- TaWS3Te [P3m1]: LDA cell volume per atom 19.1 A^3/atom
- Ir₆Sc₅Sn [C2/m], Nb incorporated on the Sc sublattice (Nb_Sc) (site 2 of 3), 1 in 10: MACE-MPA-0 (machine-learned potential) ΔE_sub 1.61 eV
- Cd₂PSb₃Sn₂ [C2]: r2SCAN formation energy -0.09 eV/atom
- Mo₃₈Si₃₁W₁₈Ni₁₃ amorphous alloy: r2SCAN (remark: a learned potential made the glass) density ρ 9.996 g/cm^3, ⟨CN⟩ 12.183, average bond length d_avg 2.733 angstrom, energy of formation -0.073 eV/atom
- K₄O₅Pa [P1̄]: r2SCAN electron effective mass for density of states calculations 9.0 mₑ, conduction-band effective DOS at room temperature 6.8e+20 cm⁻³, ΔE to next CB (same spin) 0.01 eV, E_CBM(opposite spin) − E_CBM 3.63 eV, effective hole mass 22 mₑ, valence-band density-of-states effective mass 7.2 mₑ
- B₄CaF₂O₆ [P1̄], at 300 K: r2SCAN third-order anharmonic force in classically sampled thermal configurations as a percent of the harmonic force 12
- chalcopyrite CaGeN₂(001)/cubic GaAs(100) interface: r2SCAN+rVV10 with HSE06 band edges Ev(CaGeN₂) - Ev(GaAs) -1.52 eV, Ec(CaGeN₂) - Ec(GaAs) 1.18 eV
- Ge₂Si₃Sn₃ [P3m1]: SCAN+rVV10 cell volume per atom 25.5 A^3/atom
- B₄Ba₂Ir₃Rh₂ [Fmmm]: r2SCAN reflectivity at 450 nm 41 %, reflectivity at 550 nm 46 %, reflectivity at 633 nm 49 %, reflectivity at 650 nm 50 %
- Se₆TiZr₂ [P3̄1m]: HSE06 calculated band gap 0.71 eV
- Ta5WAl2C4 [P-3m1], neutral Ta vacancy (site 3 of 3), 48-atom cell: OFR2 DOS near EF (about ±0.4 eV) 0.368 states/eV per atom
- Ga₂S₃ [Cm], n-type conduction: HSE06 with spin–orbit coupling thermopower at 600 K for a doping level of 1e+18 cm⁻³ -512 μV K⁻¹, thermopower at 600 K for a doping level of 1e+19 cm⁻³ -322 μV K⁻¹, thermopower at 600 K for a doping level of 1e+20 cm⁻³ -175 μV K⁻¹, thermopower at 600 K for a doping level of 1e+21 cm⁻³ -68 μV K⁻¹
- YPd4GaAl2 [R-3m]: r2SCAN shear modulus μ 50.1 GPa, elastic modulus 132 GPa, Poisson coefficient 0.32, density ρ 7.89 g/cm^3, bulk modulus of elasticity 117 GPa, universal anisotropy index A^U 0.32
- KMnO₄ [Pnma]: r2SCAN+rVV10 cell volume per atom 15.0 A^3/atom; vs experiment: volume 16.20 Å³/atom (diffraction)
- Ga₂Pt₉Ta [P4/mmm]: r2SCAN 5d-projected electron count per Ta site in the occupied bands 3.7, Ta 5d-band center vs. EF (occupied states) -4.30 eV, 5d-projected electron count per Pt site in the occupied bands 8.9, Pt 5d-band center vs. EF (occupied states) -3.71 eV, 4s-projected electron count per Ga site in the occupied bands 1.3, Ga 4s-band center vs. EF (occupied states) -7.00 eV
- CSi₇ [Pmm2], -2.4% uniaxial strain along [010]: PBEsol minimum optical phonon frequency ω_min at the Γ point (imaginary modes negative) 116.6 cm⁻¹